1. BeCrCl4 (P42/mcm): r2SCAN+U magnetic moment 0.00 μB per atom
2. RbAs (P3121): r²SCAN volume per atom 36.9 Å³/atom; vs lab value: RbAs (P212121): volume 34.27 Å³/atom (diffraction)